DFT results

## MgxZn1−xSe (x = 0.889) [#216], chemically disordered alloy
HSE results
calculated band gap including spin-orbit coupling: 3.37 eV
calculated band gap bowing parameter: 0.50 eV

## tetragonal Ag2CuAsSe4 [#82], p-type carriers
r²SCAN + SOC results
remark: The undoped crystal's own electrons and holes change the coefficient by 10 μV/K or more up to 10¹⁹ per cm³ at 300 K, up to 10²⁰ at 600 K and up to 10²⁰ at 900 K, and the second set's often at heavier doping and lower temperature too. Those values, of which some even have their sign reversed, hang on the gap, and on giving electrons and holes the same relaxation time. r2SCAN can close a real gap. HSE06 gives these bands a gap of 0.41 eV
thermopower S with 1e+18 carriers/cm³ at 300 K: -28 μV/K
thermopower S with 1e+19 carriers/cm³ at 300 K: 133 μV/K
thermopower S with 1e+20 carriers/cm³ at 300 K: 134 μV/K
thermopower S with 1e+21 carriers/cm³ at 300 K: 58 μV/K

## CsCl-type ScPd
RPBE results
formation energy: -0.9 eV atom⁻¹
experiment: formation enthalpy = -178 kJ/mol (by direct synthesis calorimetry)

## orthorhombic Sc3AsP [#59]
r²SCAN results
formation energy: -1.3 eV atom⁻¹

## rhombohedral KZn4P3 [#166], (11-20) face, 6.0 Å thick
LDA results
surface electron affinity (EA): 3.9 eV

## tetragonal LaAuGe3 [#107]
r²SCAN results
principal EFG component Vzz at the La site: -3.85 ×10²¹ V/m²
La-site field-gradient asymmetry parameter: 0.00
magnitude of CQ(La): 19.2 MHz
highest-frequency La NQR line: 4.11 MHz

## LiYS2 [I41/amd], +0.8% biaxial strain in the (001) plane
r²SCAN results
cell volume per atom: 21 Å^3/atom

## cubic Rb4CaMn3F12 [#229]
r²SCAN+U results
hull distance: 2 meV atom⁻¹
crystallographic density Dx: 4.06 g/cm3

## amorphous S0.81Sb0.19
r²SCAN+rVV10 results
remark: a learned potential made the glass; this method failed its lab check; its conductivities tend to be low
thermal conductivity (Allen-Feldman, 600 K): 0.161 W/m-K

## monoclinic Li2SiS3 [#9]
LC-ωPBE results
ΘD (elastic): 389.3 K

## C11H12ClO4P [P-1]
r²SCAN+rVV10 results
principal EFG component Vzz at the P site: -5.18 ×10²¹ V/m²
P-site field-gradient asymmetry parameter: 0.73
principal EFG component Vzz at the Cl site: 34.9 ×10²¹ V/m²
Cl-site field-gradient asymmetry parameter: 0.11
magnitude of CQ(Cl): 69.0 MHz
highest-frequency Cl NQR line: 34.6 MHz

## trigonal SnZr3STe7 [#156], -3.6% (0001) biaxial strain
MS2 results
calculated E_gap: 0.0 eV

## LiScVCl6 [P-31c]
r²SCAN+U results
principal EFG component Vzz at the Li site: -0.019 ×10²¹ V/m²
Li-site field-gradient asymmetry parameter: 0.00
magnitude of CQ(Li): 0.018 MHz
highest-frequency Li NQR line: 0.009 MHz
principal EFG component Vzz at the Sc site: 0.124 ×10²¹ V/m²
Sc-site field-gradient asymmetry parameter: 0.00

## monoclinic Ag2Ga2SeS3 [#5]
r²SCAN results
cell volume per atom: 22 Å^3/atom

## ZnInGaSn [F-43m]
r²SCAN results
Ga 4s orbital occupancy per atom: 1.4
centre of gravity of the occupied Ga 4s states with respect to the Fermi energy: -5.19 eV
Ga 4p orbital occupancy per atom: 1.9
centre of gravity of the occupied Ga 4p states with respect to the Fermi energy: -4.18 eV
Sn 5s orbital occupancy per atom: 1.6
centre of gravity of the occupied Sn 5s states with respect to the Fermi energy: -6.58 eV

## tetragonal Zr5VSb2 [#140]
r²SCAN results
magnitude of ms(V) with SOC: 0.98 μ_B